Q: What does HSE06 give for Ca₃SnSe₄ (Cmmm)?
A: The computed band-gap energy is 2.4 eV.

Q: What does r2SCAN give for BaPdAu (P-6m2)?
A: The formation energy per atom is -0.7 eV atom⁻¹.

Experimentally, BiSb3Te6 (alloy, R-3m) has a bulk modulus of 39 GPa (ultrasonic pulse-echo).
Task: estimate the r2SCAN+D4 result for BiSb₃Te₆ (R3m).
Answer: bulk modulus 28 GPa

Task: estimate the r2SCAN result for Zr₂Ni₂Sn (P4₂/mnm).
Answer: 450 nm reflectance 53 %, 550 nm reflectance 53 %, 633 nm reflectance 55 % and 650 nm reflectance 56 %

Q: What does r2SCAN with HSE06 band edges give for a zirconium-for-samarium substitution in beta-RbSmMo₂O₈ (remark: further charges may be stable)?
A: The unpaired electron count excluding 4f shells at charge +1 is 0.00 and the unpaired electron count excluding 4f shells at charge 0 is 1.

Q: What does r2SCAN give for W₂Ir₅Pd (Amm2)?
A: The tungsten 5d density of states at the Fermi energy per eV per tungsten atom is 0.50, the iridium 5d density of states at the Fermi energy per eV per iridium atom is 0.54 and the palladium 4d density of states at the Fermi energy per eV per palladium atom is 0.45.

Task: estimate the r2SCAN with HSE06 band edges result for an aluminum-for-germanium substitution in trigonal potassium hexafluorogermanate (remark: further charges may be stable).
Answer: ZPL of the conduction-band-to-defect transition (initial charge state 0) 5.10 eV, Franck-Condon shift dFC for capture of an electron by a center of charge 0 2.68 eV, mean energy of the phonons coupled to electron capture by a center of charge 0 59 meV, lower-bound Huang-Rhys factor for capture of an electron by the defect with charge 0 45.5, classical barrier for electron capture by multiphonon emission at a center of charge 0 0.54 eV and peak photon energy emitted if electron capture by the 0 charge state is radiative 2.42 eV

Task: estimate the PBEsol result for KRuBi₂O₆ (R3).
Answer: 589 nm reflectivity 19.87 %, 589 nm refractive index 2.144, 193 nm refractive index 1.670 and extinction coefficient at 193 nm 1.721

Q: What does r2SCAN+U give for Na₃FeIn₂O₆ (C2/m)?
A: The average net Bader charge per Na atom is 0.87 e, the average net Bader charge per Fe atom is 1.89 e, the average net Bader charge per In atom is 1.88 e and the average net Bader charge per O atom is -1.37 e.

Q: What does r2SCAN+rVV10 give for Rb₃Sc₃PaTe₈ (R-3m)?
A: The mean Bader basin volume V_Bader of Rb is 30.0 Å^3, the mean Bader basin volume V_Bader of Sc is 12.0 Å^3, the mean Bader basin volume V_Bader of Pa is 23.2 Å^3 and the mean Bader basin volume V_Bader of Te is 47.8 Å^3.

Task: estimate the r2SCAN result for Ga₂(TeO₃)₃·3H₂O (R3c).
Answer: 11 component of the elastic stiffness tensor in Voigt notation 87.0 GPa, 12 component of the elastic stiffness tensor in Voigt notation 38.6 GPa, 13 component of the elastic stiffness tensor in Voigt notation 26.2 GPa, 33 component of the elastic stiffness tensor in Voigt notation 92.5 GPa, 44 component of the elastic stiffness tensor in Voigt notation 30.6 GPa and 14 component of the elastic stiffness tensor in Voigt notation -6.2 GPa

Task: estimate the r2SCAN result for Fe2As3 (R-3c).
Answer: mean Bader basin volume V_Bader of Fe 10.8 Å^3 and mean Bader basin volume V_Bader of As 19.3 Å^3

Task: estimate the r2SCAN result for Sr₂NiAs₂ (C2/m).
Answer: 11 component of the elastic stiffness tensor in Voigt notation 102 GPa, 12 component of the elastic stiffness tensor in Voigt notation 27.0 GPa, 13 component of the elastic stiffness tensor in Voigt notation 38.9 GPa, 22 component of the elastic stiffness tensor in Voigt notation 122 GPa, 23 component of the elastic stiffness tensor in Voigt notation 30.6 GPa and 33 component of the elastic stiffness tensor in Voigt notation 95.1 GPa

Task: estimate the r2SCAN result for Zr₄O(10-11) surface (R-3) (outermost layer Zr, subsurface Zr, Zr, O, Zr, Zr, Zr and O).
Answer: directionally averaged tensile surface stress 1.9 N/m

Q: What does phonons at Γ and the response to a field (r2SCAN+rVV10) give for MgCd₂Se₃ (Cmc2₁) (temperature: 600, bands: hse06, carriers: electrons, doping: 19)?
A: The total (electronic + ionic) dielectric constant passed to AMSET is 8.4 and the effective energy of the polar optical phonons is 27 meV.

Task: estimate the r2SCAN+U result for LuYCr₂O₈ (F222).
Answer: net spin moment 0.2 μB per atom